PbPuRuO6 [P-31c]
functional: DFT-r2SCAN
hull distance: 82 meV per atom
cohesive energy: 5.13 eV/atom
mass density: 7.97 g/cm^3
ΔH$_{f}$ (incl. SOC): -1.841 eV/atom

TaOsB [Pmma], (311) face
functional: r²SCAN+rVV10
specific surface energy: 3.13 J m⁻²

CdZnO$_{2}$ [Pna2$_{1}$], vacancy on the Zn sublattice (V$_{\mathrm{Zn}}$)
functional: r²SCAN with HSE06 band edges
remark: further charges may be stable
(+2/0) level relative to the valence band maximum: 0.57 eV
(+2/0) level's depth below the conduction band minimum: 1.03 eV
(-1/-2) level relative to the valence band maximum: 1.18 eV
(-1/-2) level's depth below the conduction band minimum: 0.42 eV

V$_{14}$WAl [Cmmm]
functional: DFT-r2SCAN
Fermi-level DOS projected onto V 3d orbitals (per eV per V atom): 0.94
Fermi-level DOS projected onto W 5d orbitals (per eV per W atom): 0.40
Fermi-level DOS projected onto Al 3p orbitals (per eV per Al atom): 0.25

Ti$_{3}$FeN [Pm$\bar{3}$m]
functional: DFT-PBEsol
mean atomic volume: 13.1 A^3/atom

Ba$_{5}$Sb$_{2}$OSe [P4/mmm]
functional: DFT-HSE06
computed minimum direct band gap: 1.14 eV
computed fundamental gap including spin–orbit effects: 0.93 eV
computed spin-orbit-corrected direct band-gap energy: 0.93 eV

NaEuTi$_{2}$O$_{6}$ [Pmn2$_{1}$]
functional: DFT-r2SCAN
mean atomic volume: 11.2 A^3/atom

BaPo [P63/mmc]
functional: r²SCAN+rVV10
ΔE$_{f}$: -1.83 eV/atom

FeCo$_{6}$ [C2/m]
functional: r²SCAN+SOC
spin part of the magnetisation: 2.15 T

YAlN$_{2}$ [Pna2$_{1}$]
functional: DFT-HSE06
mean atomic volume: 13.6 A^3/atom

HfSi2O6 [C2/c], at 600 K
functional: DFT-r2SCAN
lattice thermal conductivity (κ$_{l}$) along [100]: 4.4 W/(m K)
b-direction phonon thermal conductivity k$_{ph}$: 4.5 W/(m K)
κ$_{lat}$ (c axis): 6.7 W/(m K)

MgNiP [P63/mmc], As substituting for P, 1 in 8
functional: rVV10
remark: doubtful: it includes the strain energy of another functional's geometry
substitutional energy: 0.64 eV

Laves phase Mg$_{2}$Cu$_{3}$Si, (11$\bar{2}$0) face
functional: DFT-r2SCAN
specific surface energy: 1.55 J m⁻²

amorphous As46Ge20Se34
functional: r²SCAN+rVV10
remark: a learned potential made the glass
ρ: 4.59 g/cm^3

Mo6Al7 [R-3m], +2% uniaxial strain along [0001], other dimensions held
functional: DFT-r2SCAN
N(E) within ~0.4 eV of E$_{F}$: 0.553 states/eV per atom
strain energy E$_{s}$: 6.627 meV per atom
tension-positive uniaxial stress: 7.099 GPa

TmWO4Br [P-1]
functional: DFT-r2SCAN
stiffness matrix element C$_{45}$: 1.8 GPa
stiffness matrix element C$_{46}$: 1.9 GPa
stiffness matrix element C$_{56}$: 5.0 GPa

LaIr$_{2}$AsSi [I4mm]
functional: LAK
mean atomic volume: 18.4 A^3/atom

Cmcm Hf$_{3}$AlN(001) contact on R3m barium titanate (11$\bar{2}$0)
functional: r²SCAN+rVV10 with HSE06 band edges
remark: this method failed a lab check: a barrier's change between two metals on one substrate
Φ$_{Bn}$: 0.169 eV
Φ$_{Bp}$: 3.50 eV

BiGaTeO$_{6}$ [P$\bar{3}$1c]
functional: DFT-r2SCAN
computed bandgap energy: 2.78 eV
experimental value: BiGaTeO6 (P312): band gap 3.49 eV (298 K, UV-vis diffuse reflectance)

SnCl$_{4}$·3H$_{2}$O [P2$_{1}$/c], Mössbauer signal from 119Sn nuclei
functional: r²SCAN+rVV10
Sn isomer shift relative to CaSnO$_{3}$ or SnO$_{2}$: 0.49 mm/s
ΔE$_{Q}$(Sn): 0.72 mm/s
principal EFG component V$_{zz}$ at the Sn site: -8.64 ×10²¹ V/m²
electric field gradient asymmetry η at the tin nucleus: 0.26

Fm$\bar{3}$m lithium chloride (100)/I4$_{1}$/a barium tungstate (101) stack, coincidence cell 2
functional: r²SCAN+rVV10
work of separation: 0.421 J m⁻²
shortest interatomic distance across the interface: 1.94 Å
interface dipole Δ: 1.61 eV

YMg2ZnSn2 [Pmc21]
functional: DFT-r2SCAN
R at λ = 450 nm: 63 %
R at λ = 550 nm: 57 %
R at λ = 633 nm: 56 %
R at λ = 650 nm: 56 %

Cs$_{3}$U$_{2}$O$_{6}$(PO$_{4}$) [C2/c], (100) face, O termination above O, O and CsUP, from the bulk band edges
functional: DFT-HSE06
E$_{vac}$ − E$_{VBM}$: 6.82 eV

Dy1 Pt2 Si2 [I4/mmm, #139]
functional: DFT-r2SCAN
remark: 4f levels left out
computed bandgap energy: 0.00 eV